Simulation summary

Sr2ScGaO5 [Ima2, orthorhombic] by DFT (r2SCAN) => gap slope with pressure 21.1 meV/GPa, calculated gap slope with log volume -2.58 eV, calculated least direct gap slope with log volume -2.59 eV, hydrostatic bulk modulus 122 GPa
Y4SiAsS2 [P2/m, monoclinic] by DFT (r2SCAN) => reflectance (450 nm) 30 %, reflectance (550 nm) 31 %, reflectance (633 nm) 32 %, reflectance (650 nm) 32 %
P21/c HfO2(11-1) on Fm-3m SrTe(100) by r2SCAN+rVV10 with HSE06 band edges => valence offset (film less substrate) -2.98 eV, conduction offset (film less substrate) 0.489 eV
orthorhombic NiGe by DFT (PBEsol) => volume 13 Å³/atom; vs measured: volume = 13.40 Å³/atom (diffraction)
ordered Ga0.4Al0.6N(001) slab [C2/m, monoclinic], film 9.2 angstroms in thickness by hybrid DFT (HSE06) => mean distance to the nearest neighbour 1.945 Å, distance between the film's outermost nuclei 8.273 Å, shortest distance between two atoms 1.850 Å
C40 TaSi2 [P6_422, hexagonal] by DFT (r2SCAN) => bulk modulus 196 GPa; vs measured: bulk modulus = 192.5 GPa (295 K, resonant ultrasound spectroscopy)
LiTiO2 [Fd-3m] by r2SCAN, from the optical spectrum => plasma energy of the free electrons 1.31 eV
amorphous Hf0.7Sn0.3O1.71N0.19/4H-SiC interface by r2SCAN with hybrid band edges (remark: a learned potential made the glass; this method failed a lab check: barrier for electrons) => electron barrier -0.401 eV
Ni3Mn2GeO8 [R3m, rhombohedral] by r2SCAN+U => largest atomic moment 3.68 μB, magnetisation 0.16 T, lead of parallel spins over the best other order -54 meV per magnetic atom
CdMgZnSSe2 [Cc, monoclinic], under uniaxial strain of -1.5% in the [010] direction by DFT (r2SCAN) => lowest optical phonon at the zone centre (negative if imaginary) 46.85 cm⁻¹, mean electronic relative permittivity 5.303, long-wavelength refractive index (mean over directions) 2.303
monoclinic Ba2BiTaO6 by GLLB-SC (remark: doubtful) => hole mass (harmonic mean over directions) 0.464 m_e
rocksalt CeS by DFT (r2SCAN) => mean interband ε2 from 800 to 2500 nm 22
C22H10O4 [P-1, triclinic] by r2SCAN+rVV10 => mean electron effective mass 1.90 m_e
Ba2HfTiO6 [Fm-3m] by hybrid DFT (HSE06) => net magnetic moment 0.0 μB/atom
VNi6Rh2 [C2/m] by DFT (r2SCAN) => magnetisation 0.42 T, spin polarisation at Fermi level -48 %
AsP [C2/m, monoclinic] by r2SCAN+rVV10 => elastic constant (C11) 28.6 GPa, elastic constant (C12) 16.9 GPa, elastic constant (C13) 29.4 GPa, elastic constant (C22) 148 GPa, elastic constant (C23) 20.4 GPa, elastic constant (C33) 88.4 GPa
Gd3WO6(BO3) [P63] by DFT (r2SCAN) => field gradient Vzz (Gd) -15.2 ×10²¹ V/m², field gradient's asymmetry (Gd) 0.31, quadrupole coupling size (Gd) 467 MHz, highest NQR line (Gd) 237 MHz, field gradient Vzz (W) -26.1 ×10²¹ V/m², field gradient's asymmetry (W) 0.00
SrWO4 [P2/c] by DFT (PBEsol) => calculated band gap 3.3 eV
Sn2ZnS3 [I4/mmm, tetragonal] by hybrid DFT (HSE06) (remark: doubtful) => calculated smallest direct gap 1.319 eV
Tl3VBr6 [P2_1/c, monoclinic] by r2SCAN+U+rVV10 => sizes of spin moments (with spin-orbit coupling, V) 1.86 μB, net spin moment (with spin-orbit coupling) 2.00 μB per formula unit
CsAlTe3 [P2_1/c, monoclinic] by r2SCAN+rVV10 => band centre from the valence band top (filled shells, Te 5p) -2.12 eV
YZnAsO [R-3m, rhombohedral] by r2SCAN+rVV10 => volume 17 Å³/atom
P3_121 GeO2(10-10)/P-3m1 MgAl2C2(0001) stack by r2SCAN+rVV10 => shortest distance across 1.77 Å
C7H7ClN2 [Cc, monoclinic] by r2SCAN+rVV10 => field gradient Vzz (Cl) -3.34 ×10²¹ V/m², field gradient's asymmetry (Cl) 0.48, quadrupole coupling size (Cl) 6.59 MHz, highest NQR line (Cl) 3.42 MHz
ScCuGa2 [Cmcm] by DFT (PBEsol) => volume 16 Å³/atom
CoFe3N4 [Pc, monoclinic] by MACE-MPA-0 (machine-learned potential) => formation energy 0.0 eV/atom
CaAc3Mn4O12 [Amm2] by hybrid DFT (HSE06) => sizes of the largest moments within atomic spheres (Mn) 3.32 μB
monoclinic HoP5O14 [C2/c, monoclinic] by r2SCAN shifted to the HSE06 gap => refractive index at long wavelengths 1.60, electronic permittivity 2.55, refractive index at 589 nm 1.61, birefringence at long wavelengths 0.028, birefringence at 589 nm 0.029, Abbe number 82
La2Ni2Cu3 [C2/m, monoclinic] by DFT (r2SCAN) => nearest neighbours (Ni–Ni) 2.33 Å, nearest neighbours (Ni–Cu) 2.35 Å, nearest neighbours (Cu–Cu) 2.45 Å, nearest neighbours (La–Ni) 2.91 Å
VMnIrNi [Pmmm, orthorhombic], under uniaxial strain of +2% in the [100] direction by PBEsol+SOC (remark: doubtful) => net magnetic moment 0.5 μB/atom
SrSnSi3O9 [P-6c2, hexagonal] by DFT (r2SCAN) (remark: without LO-TO splitting) => highest zone-center phonon frequency 1120 cm-1
CsNaTlSb [R3m] by PET-MAD-S 1.6 (machine-learned potential) => volume 39 Å³/atom